First-principles data

We ran MACE-MPA-0 (machine-learned potential) on hexagonal Al3 Nb2 Ru1 in P6₃/mmc and found that its volume is 15.9 Å³/atom.
When monoclinic La1 Ni2 O5 Y1 in Pm is calculated with HSE06, the volume is 12.2 Å³/atom.
When cubic palladium diphosphide (PdP₂) in Pa3̄ is calculated with r2SCAN, the volume is 15.8 Å³/atom.
We ran PBEsol on Ca2Pt3Cu in R-3m and found that its volume is 17.7 Å³/atom.
We ran r2SCAN on orthorhombic Bi3 Pd8 Sb1 Sr4 in Fmm2 (-3% biaxial strain in the (010) plane) and found that its volume is 23.7 Å³/atom.
When tetragonal Ag9 Li1 in P4/mmm is calculated with HSE06 (remark: doubtful: it relaxed to a cell whose proportions differ from the given one's by over 8%), the volume is 17.4 Å³/atom.
When NdHO in P4/nmm is calculated with r2SCAN, the volume is 14.5 Å³/atom.
When tetragonal Al1 Mn1 in P4/mmm is calculated with MS2 (remark: not the ground state), the volume is 12.7 Å³/atom.
We ran r2SCAN on tetragonal Ag4 Ru1 Sc5 in P4/mmm and found that its volume is 19.1 Å³/atom.
We ran r2SCAN on tetragonal Al2 Mg1 Mn1 Rh4 in P4/mmm and found that its volume is 13.7 Å³/atom.
We ran r2SCAN on Hf2RhAs in P21/m and found that its volume is 18.4 Å³/atom.
When Sc5Ru in C2/m is calculated with HSE06, the volume is 22.4 Å³/atom.
We ran PBEsol on Sr4ZnAl in P4/mmm and found that its volume is 35.9 Å³/atom.
When tetragonal Br1 Cd1 Cl2 K1 in P4/mmm is calculated with AM05, the volume is 29.7 Å³/atom.
We ran PBEsol on monoclinic Pt5 Zr1 in P2/m and found that its volume is 15.7 Å³/atom.
We ran r2SCAN on orthorhombic Au3 Ba1 La1 in Cmcm and found that its volume is 28.3 Å³/atom.
When monoclinic Fe1 Ge2 Nd1 in P2₁/m is calculated with r2SCAN, the volume is 19.3 Å³/atom.
When tetragonal Cu1 In4 Rh3 in P4/mmm is calculated with PBEsol, the volume is 16.2 Å³/atom.
We ran r2SCAN+U+rVV10 on layered perovskite K₂La₂Ti₃O₁₀ and found that its volume is 13.1 Å³/atom.
When ellisite (Tl₃AsS₃) is calculated with LDA, the volume is 24.2 Å³/atom. In experiments on it, the volume is 26.41 Å³/atom (diffraction).
When monoclinic Bi1 Cl4 I1 in C2/c is calculated with r2SCAN+D4, the volume is 33.9 Å³/atom.
We ran r2SCAN on TiMoN2 in P63/mmc and found that its volume is 9.7 Å³/atom.
When pyrite-type silicon(IV) oxide in Pa3̄ is calculated with BKS (force field), the volume is 7.1 Å³/atom. As measured, SiO2 (P3221) has a volume of 12.56 Å³/atom (298 K, diffraction).
We ran r2SCAN+rVV10 on monoclinic Cl6 K3 Na1 Rb2 in C2/m and found that its volume is 30.5 Å³/atom.